Experiment gives Au2S (Pn-3m) at ambient pressure a volume of 21.09 Å³/atom (diffraction). When aurous sulfide (Pn3̄m) (at p = 1 GPa) is calculated with DFT (PBE), the volume is 25 Å³ per atom.
When MoScC₂ (P6₃/mmc) is calculated with PBEsol with the coupling to phonons, the Sommerfeld coefficient γ is 19.85 mJ/(mol K²).
When SiMe(N1CCC1)3, 120 °C is calculated with PBE-D3, the saddle energy on oxide is -0.04 eV and the reaction energy on oxide is -0.65 eV.
We ran PET-OMAD-S (machine-learned potential) on Sn6SSe2Te3 (C2/m) (+1% biaxial strain in the (001) plane) and found that its volume is 28 Å³ per atom.
We ran DFT (PBEsol) on InKS₂ (R3̄m) and found that its elastic constant C33 is 79.58 GPa, its elastic constant C44 is 25.58 GPa, its Poisson's ratio (Hill average) is 0.274, its longitudinal speed of sound in a polycrystal is 4.640 km/s, its transverse speed of sound in a polycrystal is 2.588 km/s and its elastic Debye temperature is 299.4 K.
When wurtzite magnesium selenide is calculated with DFT (PBEsol) (remark: without LO-TO splitting), the highest zone-center phonon frequency is 289 cm⁻¹.
We ran r2SCAN meta-GGA on InZnLa (P6₃/mmc) and found that its formation energy is -0.6 eV per atom.
When half-Heusler RuNbSb is calculated with r2SCAN+rVV10, the density is 9.04 g/cm³ and the cohesive energy is 5.94 eV/atom.
We ran DFT (PBEsol) on Nb₂LiKO₆ (R3m) and found that its calculated smallest direct gap is 2.143 eV.
We ran HSE06 hybrid DFT on MnKH₃ (P6₃/mmc) and found that its calculated band gap is 2.4 eV.
When Ho2RuPt (P4/mmm) is calculated with r2SCAN meta-GGA, the volume is 20 Å³ per atom.
When Zr5HgZn4 (R-3m) is calculated with r2SCAN meta-GGA, the formation energy is -0.3 eV per atom.